DFT results

Within DFT (r2SCAN), the (101) surface of Ce2WC2 in P42/mnm (ending in half a plane of Ce over C) is found to have a vacuum work function of 2.3 eV.
As measured, PbSe (Fm-3m) has a refractive index of 4.69 (extrapolated to infinite wavelength). As measured, PbSe (NaCl type, Fm-3m) has an electronic permittivity of 22.9 (300 K). Within r²SCAN+rVV10 shifted to the HSE06 gap, PbSe in P63/mmc is found to have a refractive index extrapolated to infinite wavelength of 3.21, an ε_∞ of 10.3, a refractive index at 589 nm of 4.18, a double refraction at long wavelengths of 0.667, a birefringence Δn at 589 nm of 1.645 and an energy at which direct absorption first reaches 1 per micrometre of 1.63 eV.
Within DFT (r2SCAN), a pair made of Al incorporated on the Zr sublattice and Mg incorporated on the Hf sublattice in ZrHfO4 in Pc, No. 7 (ordered alloy phase) (remark: Al_Zr–Mg_Hf can rearrange into a lower defect) is found to have a pairing energy (> 0 is attractive) for (Al(Zr)-Mg(Hf)) (q = -3) from Al(Zr) (q = -1) + Mg(Hf) (q = -2) of -0.09 eV.
monoclinic C6H2N10O10 in P2_1/c, No. 14 was studied in r²SCAN+rVV10, where its E_form equals 0.1 eV per atom.
Within r²SCAN+rVV10, Sc3PoI7 in P3m1 is found to have an average Sc Bader charge of 1.75 e, an average Po Bader charge of -0.88 e and an average I Bader charge of -0.62 e.
tetragonal Cu3SbTe in P4/nmm, No. 129 was studied in DFT (r2SCAN), where its crystallographic density D_x equals 7.55 g/cm^3, its energy relative to competing phases equals 22 meV atom⁻¹, its cohesive energy of the solid equals 3.32 eV per atom and its electronic density of states at the Fermi level N(E_F) equals 0.41 per eV per atom.
InGa3PSb3 in P3m1 was studied in DFT (r2SCAN), where its lowest Γ-point phonon frequency excluding acoustic modes (imaginary reported as negative) equals 31.86 cm⁻¹.
PbFe(TeO3)2 in C2/c was studied in r²SCAN+U+rVV10 shifted to the HSE06 gap, where its computed energy difference ΔE (absorption onset minus band gap) equals 0.33 eV, its energy at which direct absorption first reaches 10 per micrometre equals 4.06 eV, its direct absorption coefficient at 589 nm equals 0.00 per μm and its ideal solar cell efficiency for a 0.5 μm thick absorber with direct absorption only equals 7.3 %.
orthorhombic NbTaAs2 in Imm2, No. 44 (+2.4% isotropic strain within the (001) plane) was studied in vdW-DF2, where its total energy per atom referenced to zero strain equals 16.29 meV atom⁻¹ and its half-trace of the in-plane stress tensor (compression negative) equals 5.682 GPa.
Within SevenNet-0 (machine-learned potential), orthorhombic Al2Ga2B3N7 in Imm2, No. 44 is found to have an E_form of -0.8 eV per atom.
a Ti2AlC(0001)/YNiBi(110) stack was studied in r²SCAN+rVV10, where its minimum distance across the interface d_min equals 2.51 angstrom and its interface dipole potential step ΔV equals 1.33 eV.
Within BLYP+D3(BJ), cinnabar-type HgO (+1.5% isotropic strain within the (11-20) plane) is found to have a lowest Γ-point phonon frequency excluding acoustic modes (imaginary reported as negative) of 35.59 cm⁻¹.
Ge3C in R-3m (on the lattice of Si3C) was studied in DFT (r2SCAN) (remark: without LO-TO splitting), where its top zone-centre optical mode equals 743 cm⁻¹.
Antisite Se on the In sublattice in orthorhombic In2BaSe4 in Fddd, No. 70 (32h position, fractional coordinates 0.09, 0.3, 0.25) was studied in hybrid DFT (HSE06) (remark: further charges may be stable), where its ε(3+/2+) − E_v equals 0.27 eV, its E_c − ε(3+/2+) equals 2.40 eV, its ε(2+/+) − E_v equals 0.43 eV, its E_c − ε(2+/+) equals 2.24 eV, its ε(+/0) − E_v equals 1.12 eV and its E_c − ε(+/0) equals 1.55 eV.
monoclinic Pd3Ni3Co2 in P2/m, No. 10 (+2% axial strain in the [010] direction) was studied in DFT-PBEsol, where its DOS within ~0.2 eV of E_F equals 1.185 states/eV per atom, its degree of spin polarisation around E_F equals -71.14 %, its maximum site-projected spin moment equals 1.849 Bohr magnetons, its total energy per atom referenced to zero strain equals 3.236 meV atom⁻¹ and its axial stress under uniaxial loading (tensile positive) equals 3.975 GPa.
Within hybrid DFT (HSE06), trigonal RhSrTeO6(0001) in P-31c, No. 163 (top layer half a layer of Sr, then 3 O, from the bulk band edges) is found to have a surface IP of 4.6 eV.
rhombohedral Au6PdBa12 in R-3, No. 148 was studied in DFT (r2SCAN), where its density of states at the Fermi level with spin-orbit coupling equals 0.83 per eV per atom.
Within DFT (r2SCAN), tetragonal ZrPbO4(001) in I4_1/a, No. 88 is found to have a surface energy of 1.0 J/m^2.
Within r²SCAN and r²SCAN+rVV10, orthorhombic BiSF in Pnma, No. 62 is found to have an ε_∞ of 8.06, an ionic contribution to the dielectric constant of 96.6, a n of 2.84, a birefringence Δn of 0.201, a below-gap reflectance of 0.229 and an electronic dipole polarizability of 9.38 Å³ per formula unit.
NiAl5 in P-3m1 was studied in EAM (force field) (remark: without LO-TO splitting), where its top zone-centre optical mode equals 300 cm⁻¹.
As measured, PbO (P4/nmm) has a band gap of 1.9 eV (tetragonal alpha-PbO, optical measurement). tetragonal PbO in P4/nmm, No. 129 was studied in hybrid DFT (HSE06), where its computed largest E_g near the Fermi energy equals 2.009 eV and its computed energy gap between occupied and unoccupied states equals 2.009 eV.
Within DFT (r2SCAN), orthorhombic Ga3CuSr4 in Pmm2, No. 25 is found to have a real part of the dielectric constant at a wavelength of 633 nm of -3.6 and an imaginary dielectric function ε_2(633 nm) of 10.
Within r²SCAN with HSE06 band edges, Sn vacancy in SrSnO3 in Cmcm is found to have a number of unpaired electrons (q = -4) of 0.00.
Ba2RhZn in P63/mmc was studied in r²SCAN+rVV10, where its elastic shear modulus equals 5.1 GPa, its Young's modulus E equals 14.3 GPa, its Poisson's ratio equals 0.39, its crystallographic density D_x equals 5.09 g/cm^3, its B equals 19.2 GPa and its universal anisotropy factor A_U equals 8.1.
C3H4KN7O in P21 was studied in r²SCAN+rVV10, where its distance between the nearest oxygen and hydrogen atoms equals 0.98 angstrom, its distance between the nearest nitrogen and hydrogen atoms equals 1.05 angstrom, its distance between the nearest carbon and hydrogen atoms equals 1.08 angstrom, its NN N–N separation equals 1.31 angstrom, its distance between the nearest carbon and nitrogen atoms equals 1.33 angstrom and its distance between the nearest potassium and oxygen atoms equals 2.67 angstrom.
BaTaO3 in Pm-3m (on the lattice of BaScO3) was studied in DFT (r2SCAN), where its DOS within ~0.2 eV of E_F equals 0.259 states/eV per atom, its direction-averaged Drude plasma frequency equals 4.613 eV and its direction-averaged ρλ equals 15.72 10⁻¹⁶ Ω m².
orthorhombic BaCl2·H2O in Pnma, No. 62 was studied in DFT (r2SCAN) (remark: without LO-TO splitting), where its top zone-centre optical mode equals 3745 cm⁻¹.
Electrons in monoclinic CaSr2Ba3Te6 in C2/m, No. 12 was studied in HSE06 with spin–orbit coupling, where its maximum power factor divided by relaxation time at 300 K equals 10 ×10¹⁰ W/(m K² s), its maximum power factor divided by relaxation time at 600 K equals 27 ×10¹⁰ W/(m K² s) and its maximum power factor divided by relaxation time at 900 K equals 46 ×10¹⁰ W/(m K² s).
monoclinic Au2Sr5N2 in C2/m, No. 12 was studied in r²SCAN+rVV10, where its DOS at E_F equals 0.30 per eV per atom.
tetragonal RaBaTe6 in P-4, No. 81 was studied in DFT (r2SCAN), where its CBM effective mass equals 0.72 m₀.
triclinic VTi4O8 in P1, No. 1 was studied in r²SCAN+U shifted to the HSE06 gap, where its refractive index extrapolated to infinite wavelength equals 2.64, its ε_∞ equals 6.98, its refractive index at 589 nm equals 3.06, its double refraction at long wavelengths equals 0.450, its birefringence Δn at 589 nm equals 0.925 and its energy at which direct absorption first reaches 1 per micrometre equals 1.44 eV.
orthorhombic SrCs2Br4 in Cmce, No. 64 was studied in r²SCAN+rVV10, where its absolute value of the nuclear quadrupole coupling constant of strontium equals 17.8 MHz and its highest nuclear quadrupole resonance frequency of strontium equals 2.92 MHz.